Simulation summary

F-43m AlP(110) on F-43m GaAs(110) by r²SCAN+rVV10 => work of separation (WoS) 1.96 J/m², d_min (film–substrate) 2.38 Å, interfacial dipole energy 0.00437 eV
InPd5 [Cmmm, orthorhombic] by DFT (r2SCAN) => unscreened Drude ħω_p 5.17 eV, minimum Drude plasma frequency over polarization directions 4.62 eV, −ε′/ε″ (633 nm) 0.59, solar energy absorption of an opaque layer 32 %, VLT (10 nm film) 27 %, hyperbolic spectral bandwidth Δ(ħω) 0.00 eV
Ru2NbY [Fm-3m, cubic] by DFT (r2SCAN) => spectral reflectance R(λ) at 450 nm 49 %, spectral reflectance R(λ) at 550 nm 54 %, spectral reflectance R(λ) at 633 nm 55 %, spectral reflectance R(λ) at 650 nm 57 %
Zr6Co2Rh [Immm] by DFT (r2SCAN) => plasma energy ħω_p 1.96 eV, square root of the mean-square Fermi velocity 1.97 ×10⁵ m/s, ρλ 27.3 ×10⁻¹⁶ Ω m², smallest principal plasma frequency 1.66 eV, largest intraband plasma frequency 2.29 eV, ρλ along the most favorable axis 21.5 ×10⁻¹⁶ Ω m²
RbCmSe4 [P4/nbm] by r²SCAN+rVV10 shifted to the HSE06 gap => calculated E_onset − E_g 0.99 eV, direct absorption onset at α = 10 μm⁻¹ 2.73 eV, direct absorption coefficient at 589 nm 0.00 per μm, ideal solar cell efficiency for a 0.5 μm thick absorber with direct absorption only 8.0 %
Sb2Te3 [Fdd2, orthorhombic] by DFT (PBEsol) (remark: doubtful: it relaxed to a cell whose proportions differ from the given one's by over 8%) => Voigt–Reuss–Hill shear modulus 13.15 GPa, Hill-averaged Young's modulus 33.34 GPa, VRH Poisson's ratio 0.268, aggregate compressional wave velocity V_P 2.524 km/s, polycrystalline shear wave velocity 1.421 km/s, θ_D^el 148.4 K [expt.: Sb2Te3 (R-3m): shear modulus = 18 GPa (polycrystal, 300 K, resonant ultrasound), Young's modulus = 45 GPa (polycrystal, 300 K, resonant ultrasound), longitudinal speed of sound = 2900 m/s (bulk reference value), transverse speed of sound = 1.75 km/s (polycrystal, 300 K, resonant ultrasound), Debye temperature = 160 K (approximate value)]
CsRb2KTe2O6 [P321, trigonal] by DFT (r2SCAN) => elastic stiffness constant C11 43.3 GPa, elastic stiffness constant C12 20.8 GPa, elastic stiffness constant C13 13.9 GPa, elastic stiffness constant C33 31.2 GPa, elastic stiffness constant C44 8.9 GPa, elastic stiffness constant C14 2.6 GPa
MgRhSb [F-43m], (111) surface by RPBE => energy of hydrogen adsorption with the revised Perdew–Burke–Ernzerhof (RPBE) functional -0.41 eV
C4H12I4PtS2 [P21/c, monoclinic] by r²SCAN+rVV10 => ΔE_hull 13 meV atom⁻¹, cohesive energy per atom 3.56 eV atom⁻¹, density 3.97 g/cc, formation energy per atom including spin-orbit coupling -0.209 eV atom⁻¹
V-ended V2AlC(0001) (211 MAX type)–Sr(001) interface by r²SCAN+rVV10 => interfacial cleavage energy 1.87 J/m², adhesion energy W_ad (capped at twice the metal's surface energy) 0.84 J/m², angle of contact 0 degrees, film–substrate separation 2.86 Å
KEuP3O9 [P-6c2] by DFT (r2SCAN) => atomic volume 16 Å3/atom
magnesite (MgCO3), thulium atom occupying a magnesium lattice site (Tm_Mg) by hybrid DFT (HSE06) (remark: 4f levels left out) => charge-state transition level (0/+) referenced to the VBM 5.86 eV, donor ionization energy (0/+) 1.30 eV, acceptor ionization energy (−/0) 6.00 eV, charge-state transition level (−/0) under the CBM 1.16 eV
MgCsRbCl4 [I4mm, tetragonal] by BLYP => mean high-frequency relative permittivity 2.610, orientationally averaged refractive index in the long-wavelength limit 1.615, double refraction (n_e − n_o) -0.015
NbTaMg4N6 [Cm, monoclinic] by DFT (LDA) => directional harmonic mean hole mass ⟨1/m_h*⟩⁻¹ 1.986 m_e
MgBaP2O7 [P21/c, monoclinic] by DFT (r2SCAN) => electron Fröhlich coupling constant 3.12, stabilisation energy of the electron polaron 168 meV, electron effective mass including polaronic renormalisation 1.0 m_e, average energy of the polar longitudinal-optic modes 52 meV
Al2Pd6Ni [Fmmm, orthorhombic] by DFT (r2SCAN) => d ln μ/d ln V of the magnetic moment μ 2.00, inverse volume compressibility 171 GPa
CdAuAgMgCa [C2221, orthorhombic] by PET-OMAD-S (machine-learned potential) => lowest zone-center optical phonon frequency (negative if imaginary) 23.62 cm-1
Ga2Ba3Si3 [Cmcm, orthorhombic] by DFT (r2SCAN) => perceptual lightness L* 74, a* coordinate in CIELAB color space -1, CIELAB b* -2, chroma C* 2
Cu2LaGe2 [I4/mmm, tetragonal] by DFT (PBEsol) => basal-plane resistivity due to electron-phonon scattering at 300 K 15.20 μΩ cm, e-ph resistivity at 300 K (I ∥ c) 12.25 μΩ cm, EPC constant λ 0.309, electron mean free path at 300 K 11.81 nm
(0001)-oriented Nb5Ta2 surface [R-3m, rhombohedral], 6.6 Å thick film by DFT (r2SCAN) => DOS within ~0.2 eV of E_F 1.082 states/eV per atom
α-Al(110)/monoclinic V2Se9(110) stack by r²SCAN+rVV10 => d_min (film–substrate) 2.38 Å, interfacial dipole energy -0.678 eV
Pd4EuK [F-43m, cubic] by DFT (r2SCAN) => perceptual lightness L* 77, a* coordinate in CIELAB color space -2, CIELAB b* 0.00, chroma C* 2
InCdZn2Ca2Ba [R3m, rhombohedral], (1,1) superlattice by DFT (PBEsol) => atomic volume 29 Å3/atom
V4CaO8 [C2/m, monoclinic] by r²SCAN+U shifted to the HSE06 gap => real part of the refractive index for E ∥ b at 589 nm 1.95, refractive index at 589 nm normal to the ab plane 1.95, refractive index n along [100] at λ = 589 nm 3.28
ZnPdZr6 [I4/mmm, tetragonal] by DFT (r2SCAN) => DOS at E_F 0.59 per eV per atom
non-crystalline Ge47Te53 (at.%) by r²SCAN+rVV10 (remark: a learned potential made the glass; this method failed its lab check; its conductivities tend to be low) => thermal conductivity at 100 K from Allen-Feldman theory 0.156 W/m-K, thermal conductivity at 150 K from Allen-Feldman theory 0.163 W/m-K, thermal conductivity at 200 K from Allen-Feldman theory 0.165 W/m-K, thermal conductivity at 250 K from Allen-Feldman theory 0.167 W/m-K, thermal conductivity at 400 K from Allen-Feldman theory 0.168 W/m-K, thermal conductivity at 500 K from Allen-Feldman theory 0.169 W/m-K
BaSr4O5 [C2/m], electrons by r²SCAN with spin–orbit coupling => thermopower at 900 K for a doping level of 1e+18 cm⁻³ -661 uV/K, thermopower at 900 K for a doping level of 1e+19 cm⁻³ -463 uV/K, thermopower at 900 K for a doping level of 1e+20 cm⁻³ -269 uV/K, thermopower at 900 K for a doping level of 1e+21 cm⁻³ -100 uV/K
PdCa2 [I4/mcm, tetragonal] by DFT (r2SCAN) => imaginary part of the dielectric constant due to interband transitions at 3 eV 4.3, imaginary part of the dielectric constant due to interband transitions at 5 eV 3.6
Bi4As2Se3 [P-3m1, trigonal], interstitial aluminum atom (Al_i) by a hydrogen-like model (on r²SCAN+rVV10's band mass) (remark: a hydrogen-like estimate) => donor level below the CBM 0.00 eV
Ti6CoNi [I4/mmm] by DFT (r2SCAN) => elastic stiffness constant C11 209 GPa, elastic stiffness constant C12 103 GPa, elastic stiffness constant C13 99.9 GPa, elastic stiffness constant C33 143 GPa, elastic stiffness constant C44 80.7 GPa, elastic stiffness constant C66 74.9 GPa
NiGeSe3 [C2/m, monoclinic] by r²SCAN+rVV10 => electron effective mass m_e* along the b direction 0.40 m_e, effective mass of electrons at an angle of 14° to the normal of the ab plane 0.44 m_e, effective mass of electrons at an angle of 14° to the crystallographic a axis 1.7 m_e
Ag3HBr4 [P21] by r²SCAN with spin–orbit coupling => spin splitting of the valence band 0.00 meV, VB spin-splitting coefficient α 0.07 eV Å, conduction-band spin splitting 0.00 meV, conduction-band spin-splitting coefficient α 0.08 eV Å